First-principles data

W4Sr7O19 [C2/m] by r2SCAN meta-GGA → electron effective mass along the b axis 0.52 m_e, electron effective mass at 16° from [101] 14 m_e, [10−1]-direction electron mass 21 m_e
Mg2SCl2 [P-3m1] by r2SCAN+U, scaled to measurement → r2SCAN+U-derived photon energy of Mn(II) emission 1.87 eV
CrFeMgO4 [Imma], (001) surface plane, outermost layer a half-occupied layer of Mg, subsurface 2 O and, on the other side, outermost layer a half-occupied layer of Mg, subsurface Cr2O4 by r2SCAN+U → surface energy averaged over both terminations 1.38 J/m^2, energy of occupied surface states above the valence band maximum 0.20 eV, mean tensile surface stress averaged over in-plane directions 1.6 N/m
HfZrTiNb [P4mm] by r2SCAN meta-GGA → compression modulus 112 GPa [expt.: HfZrTiNb (bcc solid solution, Im-3m): bulk modulus 88.3 GPa (synchrotron XRD in diamond anvil cell)]
ZnRuTi2 [P4/mmm] by r2SCAN meta-GGA → magnitude of CQ(Ru) 9.59 MHz, highest Ru NQR frequency 2.88 MHz, EFG Vzz (Zn) 1.51 ×10²¹ V/m², η of the EFG at Zn 0.00, magnitude of CQ(Zn) 4.45 MHz, highest Zn NQR frequency 1.33 MHz
antarcticite (CaCl2·6H2O) by r2SCAN and r2SCAN+rVV10 → ordinary refractive index 1.577, refractive index nc (E ∥ c) 1.526 [expt.: refractive index 1.55 (at 589 nm, in the basal plane, grain immersion in white light), refractive index 1.495 (antarcticite, single crystal, at 589 nm, along c)]
ordered Mo0.5W0.5Co2Ni [Cmmm] by r2SCAN meta-GGA → D(E) averaged from about 0.2 eV below to about 0.2 eV above EF 1.081 states/eV per atom
spinel Al2ZnSe4, (111) surface plane, outermost layer a half-occupied layer of Al, subsurface Se by r2SCAN meta-GGA → surface energy σ 0.39 J/m^2
AcMgSiBr [R-3m] by rVV10 → elastic stiffness c13 19.32 GPa, elastic stiffness c33 35.57 GPa, elastic stiffness c44 17.58 GPa, Poisson's ratio νH in the Hill approximation 0.237
CrW5V4 [P4/mmm] by r2SCAN meta-GGA → V 3d orbital occupancy per atom 3.9, occupied V 3d band center relative to the Fermi level -1.66 eV, W 5d orbital occupancy per atom 5.0, occupied W 5d band center relative to the Fermi level -2.33 eV, Cr 3d orbital occupancy per atom 5.2, occupied Cr 3d band center relative to the Fermi level -2.02 eV
AuV4GeN2 [P-6m2] by r2SCAN meta-GGA → interband part of Im ε(ω) at a photon energy of 0.5 eV 73, interband part of Im ε(ω) at a photon energy of 0.75 eV 58, interband part of Im ε(ω) at a photon energy of 1 eV 50, interband part of Im ε(ω) at a photon energy of 1.25 eV 49, interband part of Im ε(ω) at a photon energy of 1.5 eV 35, interband part of Im ε(ω) at a photon energy of 2 eV 24
AcCaAsH2 [Cmcm] by r2SCAN shifted to the HSE06 gap → calculated onset energy in excess of the band gap Eg 0.56 eV, direct optical absorption onset E_onset at 10 μm⁻¹ 2.26 eV, α_dir(589 nm) 5.7 per μm, ideal solar conversion efficiency of a 0.5 micron thick PV cell without phonon-assisted absorption 18.4 %